Simulation summary

- VOs in Pm-3m: r2SCAN bulk modulus K 296 GPa
- 3R-AlCuO2: PET-OMat-S (machine-learned potential) bulk modulus K 166 GPa; vs experiment: bulk modulus 200 GPa (high-pressure X-ray diffraction)
- ScIn2N3 in P-3m1: PBEsol bulk modulus K 190 GPa
- PbAg3 in Pm-3m: PBE bulk modulus K 66 GPa
- SnLaSb4 in P21/m: r2SCAN bulk modulus K 44 GPa
- Pt2LuO4 in I41/a: r2SCAN bulk modulus K 192 GPa
- OsCoCaSi2 in I-4m2: r2SCAN bulk modulus K 129 GPa
- NiGd in Cmcm: r2SCAN bulk modulus K 75 GPa
- rock-salt VC in Fm-3m: PBEsol bulk modulus K 329 GPa
- CuSc in Pm-3m, constrained to the ScAu lattice: LDA bulk modulus K 56 GPa
- PbPd2La2 in P4/mbm: r2SCAN+rVV10 bulk modulus K 80 GPa
- Pt4LuY3Sb4 in P-43m: PBEsol bulk modulus K 112 GPa
- La2CoGaO6 in R-3: r2SCAN+U bulk modulus K 195 GPa
- ordered Mg0.5Cd0.5Te in P3m1: PET-OMAD-S (machine-learned potential) bulk modulus K 37 GPa
- rock-salt TlCl: PBEsol bulk modulus K 24 GPa; vs experiment: TlCl (Pm-3m): bulk modulus 23.5 GPa
- wurtzite CdSe: PBEsol bulk modulus K 52 GPa; vs experiment: bulk modulus 53 GPa
- Ta2Si in I4/mcm: PBE bulk modulus K 215 GPa
- ordered Ba0.875Sr0.125 in Fm-3m: PET-OMAD-S (machine-learned potential) bulk modulus K 7 GPa
- YbLiO2 in I41/amd: r2SCAN bulk modulus K 106 GPa
- ThLuN2 in I41/amd: r2SCAN bulk modulus K 182 GPa
- beta-HgS in F-43m: PBEsol bulk modulus K 60 GPa; vs experiment: HgS (cinnabar, P3121): bulk modulus 19.4 GPa (powder, compressibility data)
- MnRb2Te2 in Ibam: r2SCAN+rVV10 bulk modulus K 19 GPa
- HfLuS2 in P63/mmc: PBE bulk modulus K 119 GPa
- HfTi3B8 in P6/mmm: PBEsol bulk modulus K 264 GPa